trigonal hafnium tungstate [P-3m1] / DFT (PBE) / volume: 18.1 Å³ per atom
rhombohedral lithium aluminum disulfide [R-3m] / r2SCAN+rVV10 / volume: 15.7 Å³ per atom
L12 Ag3Mg, -2.4% biaxial strain in the (001) plane / WC / volume: 17.1 Å³ per atom [experimental value: unstrained Ag3Mg (Pm-3m): volume 17.34 Å³/atom (diffraction)]
tetragonal Co2MgP2 [I4/mmm] / DFT (r2SCAN) / volume: 12.7 Å³ per atom